| crystal | symmetry | case | functional | remark | result | measured |
|---|---|---|---|---|---|---|
| Zn3In2Se6 | R3 | substitutional Li impurity at the Zn site | r2SCAN+rVV10 with HSE06 band edges | further charges may be stable | ZPL position for electron capture by a center of charge 0 1.23 eV; structural relaxation energy after a defect of charge 0 captures an electron 0.41 eV; mean energy of the phonons coupled to electron capture by a center of charge 0 23 meV; lower bound on the electron–phonon coupling strength (Huang–Rhys S) for electron capture at defect charge 0 17.9; classical CC-diagram barrier to nonradiative electron trapping by a defect of charge 0 0.41 eV; emission peak energy for radiative electron capture in charge state 0 0.82 eV | - |
| alpha-bismuth telluride | - | - | HSEsol | - | cell volume per atom 33.9 Å3/atom | volume 33.87 Å³/atom (diffraction) |
| RbDyS2 | R-3m | S vacancy | r2SCAN+rVV10 with HSE06 band edges | further charges may be stable | FWHM at 300 K of the luminescence from hole capture by a centre of charge +1 0.46 eV | - |
| infinite-layer LaNiO2 | - | - | r2SCAN meta-GGA | - | net magnetization 0.00 μB/atom | - |
| Ca3ZnIn2 | Cmmm | - | r2SCAN meta-GGA | - | shear modulus μ 19.9 GPa; Young's modulus 50.6 GPa; Poisson ratio 0.27; density ρ 4.25 g/cm^3; bulk modulus B 37.3 GPa; Ranganathan–Ostoja-Starzewski anisotropy index 5.0 | - |
| Be12SiB6 | Pmm2 | - | DFT (PBEsol) | - | density ρ 2.24 g/cm^3; density of states at the Fermi level 0.13 per eV per atom | - |
| RbMnZrS3 | Cmcm | - | r2SCAN meta-GGA | - | mean Rb Bader volume 27.2 Å3; mean Mn Bader volume 12.5 Å3; mean Zr Bader volume 13.4 Å3; mean S Bader volume 29.8 Å3 | - |
| NbTaW | Imma | - | DFT (PBEsol) | - | lowest zone-center optical phonon frequency (negative if imaginary) 102.0 cm^-1 | - |
| TaNb3P4 | P2_1/m | at p = 3 GPa | PET-OMat-S (machine-learned potential) | - | cell volume per atom 16.4 Å3/atom | - |
| Au6CuAl2 | Fmmm | (010)-oriented surface, slab thickness = 11.2 Å | r2SCAN+D3(BJ)-ATM | - | γ_surf 0.99 J/m² | - |
| chromium thiophosphate (CrPS4) | C2/m | - | r2SCAN+rVV10 shifted to the HSE06 gap | - | calculated energy difference ΔE (absorption onset minus band gap) 0.45 eV; direct absorption edge (α = 10 μm⁻¹) 2.90 eV; coefficient of direct absorption for 589 nm light 0.00 per μm; ideal solar conversion efficiency of a 0.5 micron thick PV cell without phonon-assisted absorption 8.7 % | - |
| 8H-zinc sulfide | - | antisite Zn on the S sublattice, on the 2b lattice site, (x, y, z) = (1/3, 2/3, 0.22) | HSE06 hybrid DFT | - | (+2/+1) thermodynamic transition level above the valence band edge 1.80 eV; (+2/+1) thermodynamic transition level below the conduction band edge 1.59 eV; (+1/0) thermodynamic transition level above the valence band edge 2.00 eV; (+1/0) thermodynamic transition level below the conduction band edge 1.39 eV; (0/-1) thermodynamic transition level above the valence band edge 2.96 eV; (0/-1) thermodynamic transition level below the conduction band edge 0.43 eV | - |
| Fe2Rh5Ir2 | P-1 | - | r2SCAN meta-GGA | - | unscreened plasma frequency 2.93 eV; Fermi-surface rms average of vF 2.08 ×10⁵ m/s; ρ0λ product 13.1 ×10⁻¹⁶ Ω m²; smallest intraband plasma frequency 2.71 eV; largest principal plasma frequency 3.23 eV; ρ0λ along the best axis 11.5 ×10⁻¹⁶ Ω m² | - |
| scheelite lutetium orthovanadate | - | antisite Lu on the vanadium sublattice | HSE06 hybrid DFT | - | (+4/+3) thermodynamic transition level above the valence band edge 0.79 eV; (+4/+3) thermodynamic transition level below the conduction band edge 3.38 eV; (+3/-1) thermodynamic transition level above the valence band edge 1.24 eV; (+3/-1) thermodynamic transition level below the conduction band edge 2.94 eV; (-1/-2) thermodynamic transition level above the valence band edge 1.59 eV; (-1/-2) thermodynamic transition level below the conduction band edge 2.58 eV | - |
| RbKSSe | P3m1 | - | DFT (PBEsol) | - | cell volume per atom 33.4 Å3/atom | - |
| Sm3AgSiS7 | P6_3 | absolute temperature 300 K | r2SCAN meta-GGA | - | phononic part of the thermal conductivity for heat flow along the crystallographic a axis 1.5 W m-1 K-1; b-axis lattice thermal conductivity 1.5 W m-1 K-1; phonon thermal conductivity parallel to c 3.6 W m-1 K-1 | - |